Simulation summary

Q: What does DFT (PBEsol) give for Ag<sub>3</sub>Pd<sub>5</sub> (space group Cmmm, no. 65)?
A: The cell volume per atom is 15 Å³/atom.

Q: What does PET-OMat-S (machine-learned potential) give for AgCuSr (space group P-6m2, no. 187) (remark: without LO-TO splitting)?
A: The maximum zone-center phonon frequency (no LO-TO splitting) is 156 1/cm.

Task: estimate the r²SCAN + SOC result for hole-type charge carriers in Mo<sub>4</sub>Y<sub>2</sub>O<sub>15</sub> (space group P2<sub>1</sub>/c, no. 14) (remark: The holes are so heavy that they may hop rather than move in bands, which the calculation assumes).
Answer: maximum power factor divided by relaxation time at room temperature 4.4 ×10¹⁰ W/(m K² s)

Q: What does r2SCAN meta-GGA give for Zn<sub>9</sub>Ag<sub>2</sub>Y (space group R-3m, no. 166)?
A: The ω<sub>p</sub> is 3.78 eV, the RMS Fermi velocity is 6.54 ×10⁵ m/s, the ρ<sub>0</sub> × λ is 23.6 ×10⁻¹⁶ Ω m², the ω<sub>p</sub>,min is 3.52 eV, the maximum plasma energy ħω_p is 3.90 eV and the electrical resistivity times electron mean free path (ρ·λ) for transport along the best axis is 21.9 ×10⁻¹⁶ Ω m².

Task: estimate the r²SCAN+rVV10 result for a-Si<sub>33</sub>Te<sub>67</sub> (remark: a learned potential made the glass).
Answer: harmonic lattice specific heat C<sub>V</sub> at 100 K 0.173 J g⁻¹ K⁻¹, harmonic lattice specific heat C<sub>V</sub> at 150 K 0.204 J g⁻¹ K⁻¹, harmonic lattice specific heat C<sub>V</sub> at 200 K 0.224 J g⁻¹ K⁻¹, harmonic lattice specific heat C<sub>V</sub> at 250 K 0.236 J g⁻¹ K⁻¹, harmonic lattice specific heat C<sub>V</sub> at room temperature 0.243 J g⁻¹ K⁻¹ and harmonic lattice specific heat C<sub>V</sub> at 400 K 0.251 J g⁻¹ K⁻¹

Q: What does r²SCAN+rVV10 give for NaCrSnSe4 (space group Pm)?
A: The magnitude of the Cr quadrupole coupling constant is 2.50 MHz, the position of the highest-frequency peak in the chromium NQR spectrum is 1.31 MHz, the zz component of the Sn electric-field-gradient tensor in its principal axis system is 0.34 ×10²¹ V/m² and the (V<sub>xx</sub> − V<sub>yy</sub>)/V<sub>zz</sub> at the Sn site is 0.27.

Task: estimate the r2SCAN meta-GGA result for Sn<sub>2</sub>Al<sub>3</sub>IrLa<sub>3</sub> (space group P-62m, no. 189).
Answer: per-atom electron population of the occupied La(5d) states 2.2, mean energy of the filled lanthanum 5d states measured from the Fermi level -2.37 eV, per-atom electron population of the occupied La(4f) states 0.2, mean energy of the filled lanthanum 4f states measured from the Fermi level -1.88 eV, per-atom electron population of the occupied Ir(5d) states 7.9 and mean energy of the filled iridium 5d states measured from the Fermi level -2.90 eV

Task: estimate the HSE06 hybrid DFT result for InTlS<sub>2</sub> (space group I4cm, no. 108).
Answer: theoretical E<sub>g</sub>^dir 1.48 eV and theoretical band gap with SOC 1.27 eV
In experiments on InTlS2 (layered, C2/c), the band gap is 2.28 eV (fundamental absorption edge). In experiments on InTlS2 (monoclinic layered, C2/c), the smallest direct gap is 2.28 eV (300 K, optical measurements).

Q: What does r2SCAN meta-GGA give for NiMn<sub>3</sub>Nb<sub>2</sub> (space group R-3m, no. 166)?
A: The cell volume per atom is 14 Å³/atom.

Q: What does HSE06 + SOC give for electron transport in MgCa<sub>2</sub>BaSi<sub>2</sub>O<sub>8</sub> (space group P-3m1, no. 164)?
A: The highest power factor normalised by the relaxation time at 600 K with a Seebeck coefficient of magnitude no less than 100 microvolts per K is 8.3 ×10¹⁰ W/(m K² s).

Q: What does r²SCAN + SOC give for ZrCr2CP (space group Cmcm)?
A: The spin magnetisation is 0.13 T.

Task: estimate the r2SCAN meta-GGA result for GaInS<sub>3</sub> (space group P6<sub>1</sub>, no. 169) (evaluated at temperature T = 300 K).
Answer: lattice thermal conductivity 3.5 W/(m K), lattice thermal conductivity κ<sub>pure</sub> of isotopically pure material 3.6 W/(m K), phonon thermal conductivity for a grain size of 100 nm 1.6 W/(m K), lattice thermal diffusivity 2.3 mm²/s, isochoric heat capacity per unit volume 1.56 MJ/(m³ K) and heat-capacity-weighted phonon–phonon linewidth in per cent of frequency 1.7

Q: What does r2SCAN meta-GGA give for Mo<sub>5</sub>VNb<sub>6</sub> (space group Immm, no. 71)?
A: The per-atom electron population of the occupied Nb(4d) states is 4.2, the mean energy of the filled niobium 4d states measured from the Fermi level is -2.08 eV, the per-atom electron population of the occupied V(3d) states is 3.8, the mean energy of the filled vanadium 3d states measured from the Fermi level is -1.45 eV, the per-atom electron population of the occupied Mo(4d) states is 5.3 and the mean energy of the filled molybdenum 4d states measured from the Fermi level is -2.01 eV.

Task: estimate the HSE06 hybrid DFT result for BiSrSbO<sub>6</sub> (space group P-31c, no. 163).
Answer: theoretical E<sub>g</sub>^dir 3.42 eV, theoretical band gap with SOC 3.35 eV and theoretical smallest direct gap including spin–orbit coupling (SOC) 3.44 eV

Q: What does r²SCAN+U give for NaV(SO4)2 (space group C2/m)?
A: The energy above the convex hull is 0.0 meV/atom and the ρ is 2.99 g/cm3.

Q: What does r²SCAN+U+rVV10 give for RbCu4Cl7 (space group Pmn21)?
A: The density of states at the Fermi level is 0.14 per eV per atom.

Q: What does r2SCAN meta-GGA give for a random mixed crystal of Sc<sub>0.625</sub>Y<sub>0.375</sub>AlO<sub>3</sub> (space group Pnma, no. 62)?
A: The cell volume per atom is 10 Å³/atom.

Q: What does r²SCAN+rVV10 give for Fd-3m LaNi2(110) on Pm-3m YAg(110)?
A: The work of interfacial separation is 2.60 J m⁻², the shortest interfacial contact distance is 2.60 Å and the interfacial contact potential is -0.676 eV.

Q: What does DFT (PBEsol) give for MoYN<sub>3</sub> (space group Pmc2<sub>1</sub>, no. 26)?
A: The cell volume per atom is 13 Å³/atom.

Q: What does r²SCAN + SOC give for hole-type charge carriers in c-BN?
A: The S (600 K, doping 1e+18 cm⁻³) is 681 μV/K, the S (600 K, doping 1e+19 cm⁻³) is 483 μV/K, the S (600 K, doping 1e+20 cm⁻³) is 288 μV/K and the S (600 K, doping 1e+21 cm⁻³) is 115 μV/K.

Task: estimate the MVS result for Ni<sub>2</sub>LuYSb<sub>2</sub> (space group P-4m2, no. 115) (superlattice period 1 + 1) (remark: doubtful).
Answer: electron effective mass 0.72 m0

Task: estimate the r2SCAN meta-GGA result for a random mixed crystal of Sr<sub>4</sub>Hf<sub>1.429</sub>Ti<sub>1.571</sub>O<sub>10</sub> (space group I4/mmm, no. 139).
Answer: cell volume per atom 13 Å³/atom

Task: estimate the r²SCAN+rVV10 result for Bi<sub>4</sub>Pd (space group Im-3m, no. 229).
Answer: net magnetic moment μ 0.0 Bohr magnetons per atom

Q: What does HSE06 hybrid DFT give for Mn<sub>3</sub>Sr<sub>5</sub>O<sub>12</sub>F (space group P6<sub>3</sub>/m, no. 176)?
A: The theoretical bandgap is 3.6 eV.

Q: What does r²SCAN+rVV10 shifted to the HSE06 gap give for AlBa<sub>2</sub>AsSe<sub>5</sub> (space group Pnma, no. 62)?
A: The refractive index n<sub>a</sub> at 589 nm is 2.57, the b-axis refractive index at 589 nm is 2.66 and the n (E ∥ c, λ = 589 nm) is 2.63.

Task: estimate the r²SCAN+rVV10 shifted to the HSE06 gap result for TaTlS<sub>4</sub> (space group C2/c, no. 15).
Answer: refractive index in the long-wavelength limit 2.85, electronic dielectric constant 8.11, refractive index at 589 nm 3.32, static electronic birefringence 0.387, birefringence at 589 nm 1.165 and absorption threshold for vertical transitions at α = 1 μm⁻¹ 1.67 eV

Task: estimate the r2SCAN meta-GGA result for K2CrO3(SO4) (space group P21/c).
Answer: zz component of the Cr electric-field-gradient tensor in its principal axis system 3.93 ×10²¹ V/m², (V<sub>xx</sub> − V<sub>yy</sub>)/V<sub>zz</sub> at the Cr site 0.20, magnitude of the Cr quadrupole coupling constant 14.3 MHz, position of the highest-frequency peak in the chromium NQR spectrum 7.18 MHz, zz component of the S electric-field-gradient tensor in its principal axis system 6.49 ×10²¹ V/m² and (V<sub>xx</sub> − V<sub>yy</sub>)/V<sub>zz</sub> at the S site 0.05

Q: What does r2SCAN meta-GGA give for TaAsO<sub>5</sub> (space group P4/nmm, no. 129) (under uniaxial strain of -2.4% in the [110] direction)?
A: The lattice parameter a is 6.669 Å, the lattice constant c is 3.990 Å, the ρ is 6.290 g/cm3, the minimum distance from O to its nearest neighbors is 1.668 Å and the average transverse strain is 0.859 %.

Task: estimate the HSE06 hybrid DFT result for K<sub>5</sub>PoO<sub>6</sub> (space group C2/m, no. 12).
Answer: theoretical bandgap 0.6 eV

Q: What does r2SCAN meta-GGA give for dilute-limit Cu incorporation in Ga<sub>4</sub>Ir<sub>4</sub>Sr<sub>3</sub> (space group I-43m, no. 217) (remark: it replaces Ir)?
A: The solution energy E<sub>sol</sub> at solute saturation is -0.14 eV and the ΔV on adding the solute is -0.4 Å³ per solute atom.

Q: What does r2SCAN meta-GGA give for 3C-AlN?
A: The average vibrational frequency of the aluminum atoms is 439 1/cm and the average vibrational frequency of the nitrogen atoms is 626 1/cm.

Task: estimate the r²SCAN+rVV10 shifted to the HSE06 gap result for C<sub>13</sub>H<sub>8</sub>Cl<sub>2</sub>N<sub>6</sub>O<sub>2</sub> (space group P-1, no. 2).
Answer: RI at 589 nm (vibration direction 23° from b) 1.60, n (λ = 589 nm, E at 7° to c) 2.16 and n (λ = 589 nm, E at 27° to a) 2.20